Computed values

AgBiO3 in R-3 by DFT-r2SCAN => volume 15 Å3/atom [measured: volume = 14.81 Å³/atom (diffraction)]
tetragonal BaMnP in P4/nmm by r2SCAN+rVV10 => magnetic moment 0.0 μB per atom
Y4CoRu in C2/c, 99Ru Mössbauer spectrum by DFT-r2SCAN => δ_IS (Ru, rel. to Ru metal) 0.24 mm/s, Mössbauer quadrupole coupling of ruthenium 0.38 mm/s, EFG V_zz (Ru) 4.90 ×10²¹ V/m², EFG asymmetry parameter η at the Ru site 0.08
orthorhombic Tl₂BeF₄ in Pnma, n-type carriers by HSE06 + SOC => S at carrier concentration 1e+18 cm⁻³ and T = 900 K -694 μV/K, S at carrier concentration 1e+19 cm⁻³ and T = 900 K -496 μV/K, S at carrier concentration 1e+20 cm⁻³ and T = 900 K -302 μV/K, S at carrier concentration 1e+21 cm⁻³ and T = 900 K -132 μV/K
rhombohedral NaLuS₂ in R-3m, S interstitial by r2SCAN with HSE06 band edges => no-phonon line energy for electron trapping by the defect in charge state +1 2.78 eV, lattice relaxation energy for electron capture by the +1 charge state 0.53 eV, average phonon energy for electron capture in charge state +1 29 meV, lower-bound estimate of the Huang–Rhys parameter S for electron trapping in charge state +1 18.4, classical electron capture barrier for charge state +1 2.42 eV, emission peak energy for radiative electron capture in charge state +1 2.25 eV
tetragonal SrRh₄Si₄ in P4₂/nmc by DFT-r2SCAN => volume-normalised absorption cross-section of a small spherical particle in water over 400–700 nm 20 μm²/μm³, volume-normalised absorption cross-section of a small spherical particle in water over 700–1350 nm 7.3 μm²/μm³
Fm-3m Au(111) on I4/mcm TlInSe2(110) by r2SCAN+rVV10 with HSE06 band edges (remark: this method failed a lab check: a barrier's change between two metals on one substrate) => Schottky barrier to the conduction band 0.419 eV, Schottky barrier to the valence band 0.529 eV
PbFCl-type ZrOS by HSE06 + SOC => Seebeck coefficient S (undoped, DOS scattering, 900 K) -676 μV/K
monoclinic Gd₂YTe₄ in P2/m by r2SCAN+rVV10 => N(E_F) including spin-orbit coupling 0.27 per eV per atom
monoclinic Cu₂ZnSnTeSe₃ in Cm by r2SCAN+rVV10 => C46 -0.2 GPa
BaZnPbSb in I4/mmm by r2SCAN+rVV10 => volume 31 Å3/atom
Ca3MgPSbI2 in Pm, on the lattice of Ca3MgPAsI2 by DFT-HSE06 => calculated minimum direct band gap 1.335 eV
monoclinic In₄Al₂S₉ in P2₁, (001) surface plane by r2SCAN+rVV10 => CBM depth below vacuum (semi-local functional) 4.22 eV, surface ionization potential (semilocal DFT) 6.81 eV
trigonal PbGeSi in P-3m1, +1.2% biaxial strain in the (0001) plane by DFT-r2SCAN (remark: doubtful) => E_strained − E_unstrained 1.507 meV per atom
Nd2O2S in P-3m1, at 600 K by DFT-r2SCAN => cubic anharmonic force as a percentage of the harmonic force at classical thermal displacements 21, percentage contribution of four-phonon processes to the scattering of heat-carrying phonons 8, off-diagonal contribution to lattice thermal conductivity in percent 2
orthorhombic CuCoF₄ in Cmmm, (110) surface plane, F termination above Co, from the bulk band edges by DFT-HSE06 => E_vac − E_VBM 8.2 eV
Mn2FeGe in P4/mmm by DFT-r2SCAN => heat of formation -0.1 eV atom⁻¹
cubic Fr₂CuAsBr₆ in Fm-3m by r2SCAN+rVV10 => conduction-band density-of-states effective mass 0.66 m0, CB effective density of states at 300 K 1.3e+19 cm^-3, splitting between the lowest and second-lowest conduction bands 2.33 eV, hole effective mass 0.41 m0, m_dh* 1.2 m0, valence band effective density of states N_v at 300 K 3.2e+19 cm^-3
tetragonal RhPd₉Pt₂ in P4/mmm by DFT-r2SCAN => slope of ln(magnetic moment) vs. ln(volume) 2.92, hydrostatic bulk modulus 198 GPa
orthorhombic V₆Mo₅Co in Immm by DFT-r2SCAN => V 3d orbital occupancy per atom 3.9, centroid of the occupied V 3d PDOS (E_F = 0) -1.84 eV, Mo 4d orbital occupancy per atom 5.4, centroid of the occupied Mo 4d PDOS (E_F = 0) -2.33 eV, Co 3d orbital occupancy per atom 7.7, centroid of the occupied Co 3d PDOS (E_F = 0) -2.33 eV
monoclinic Ta₂VS₆ in Cm by r2SCAN+rVV10 => C44 11.7 GPa, C55 11.8 GPa, C66 65.9 GPa, C15 -2.7 GPa, C25 2.7 GPa, C35 0.1 GPa
monoclinic Ba₆Si₂O in P2₁/c by r2SCAN + SOC => valence-band spin splitting Δ_v 0.00 meV, spin-splitting parameter α of the valence band 0.00 eV Å, conduction-band spin splitting 0.00 meV, CB spin-splitting coefficient α 0.00 eV Å
triclinic Li₄MoO₅ in P-1 by r2SCAN shifted to the HSE06 gap => E_onset (direct absorption, α = 1/μm) 4.32 eV, calculated excess of the optical onset over the energy gap 0.12 eV, E_onset (direct absorption, α = 10/μm) 4.55 eV, α at 589 nm (direct transitions only) 0.00 per μm, ideal PCE at 0.5 μm absorber thickness (direct transitions only) 0.0 %
trigonal ordered Cs₀.₅Rb₁.₅CrO₄ in P-3m1 by DFT-r2SCAN => electron band mass 6.60 m0